Computed values

crystal, symmetry, system, functional, remark, result, measured
trigonal BGaPSb, P3m1, +3% biaxial strain in the (0001) plane, DFT-r2SCAN, -, mean atomic volume 20.3 Å³ per atom, -
monoclinic Na3O3Sc, C2/m, -, DFT-r2SCAN, -, computed minimum direct band gap 2.84 eV, -
tetragonal ordered Mg0.5Cd0.5, P4/mmm, -, DFT-r2SCAN, -, magnetization M 0.00 μB per atom, -
tetragonal AlHgInTe4, I-4, -, r²SCAN with spin-orbit coupling, -, overall single-axis fraction of the CBM spin texture (r2SCAN) 50 %; valley splitting energy at the top of the valence band with the r2SCAN meta-GGA 0.000 meV, -
tetragonal BaCo2Se4, I4/m, -, DFT-r2SCAN, -, magnetization M 0.00 μB per atom, -
tetragonal GeHfRu2, P4/mmm, -, DFT-PBE, -, E_form -0.53 eV/atom, -
cubic AuGaZr, F-43m, -, r²SCANh, -, computed minimum direct band gap 1.26 eV; D_calc 9.72 g/cm^3, -
monoclinic I4MnSn, C2/m, -, r²SCAN+U+rVV10, -, magnetization M 0.00 μB per atom, -
tetragonal S4SnZn2, I-4, -, r²SCAN+rVV10, -, computed minimum direct band gap 1.93 eV, -
triclinic HLu2NbO6, P1, -, DFT-HSE06, -, computed minimum direct band gap 5.42 eV, -
CsBi2Br7, P-1, -, HSEsol, -, computed bandgap 3.31 eV, -
tetragonal Cr2O6Re, P42/mnm, -, DFT-r2SCAN, -, magnetization M 0.78 μB per atom, -
monoclinic lead tetrafluoride, C2/c, -, DFT-PBE, -, mean atomic volume 24.9 Å³ per atom, PbF4 (I4/mmm): volume = 14.48 Å³/atom (diffraction)
rhombohedral Br6MnSr, R-3, -, r²SCAN+U+rVV10, -, max. atomic moment 3.61 Bohr magnetons; saturation magnetisation μ_0M_s 0.15 T; magnetic energy difference ΔE = E_other − EFM (lowest-energy other order) 6 meV per magnetic atom, -
tetragonal C3Nb2W2, I4/mmm, -, DFT-r2SCAN, -, B0 295 GPa, -
L12-ordered AgAu3, -, -, DFT-r2SCAN, -, average electron speed at the Fermi level 10.42 10⁵ m/s; orientationally averaged unscreened plasma frequency 8.315 eV; orientation-averaged ρλ product 9.505 10⁻¹⁶ Ω m², -
ilmenite-type calcium metaplumbate, -, -, DFT-HSE06, -, computed minimum direct band gap 3.06 eV; computed band gap including spin-orbit coupling 2.84 eV, -
monoclinic vanadium dioxyfluoride, Cc, -, DFT (LDA), -, mean atomic volume 11.4 Å³ per atom, -
hexagonal Cl3Na4PZn, P63/mmc, -, G0W0 with the Wannier-Mott model (from r²SCAN), with the binding by the Wannier-Mott model, computed Eg^opt (G0W0+BSE) 3.14 eV, -
orthorhombic GeO8Si2Sn, Pmmm, -, SCAN, -, harmonic mean of the directional hole effective masses 1.351 m_0, -
trigonal B8N7P, P3m1, -, DFT (LDA), doubtful: it includes the strain energy of another functional's geometry, E_form -1.19 eV/atom, -
tetragonal GeSi4Sn, I-4m2, +1.5% biaxial strain in the (001) plane, DFT-PBEsol, -, mean atomic volume 23.0 Å³ per atom, -
Be(BF4)F, I212121, -, r²SCAN+rVV10, -, min. optical phonon freq. (Γ point) -23 cm^-1; ω_max(Γ) with LO–TO splitting 1366 cm^-1, -
rhombohedral NaO6RbTa2, R3m, -, DFT-r2SCAN, -, D_calc 7.37 g/cm^3; energy relative to competing phases 32 meV atom⁻¹; cohesion energy 6.32 eV/atom, -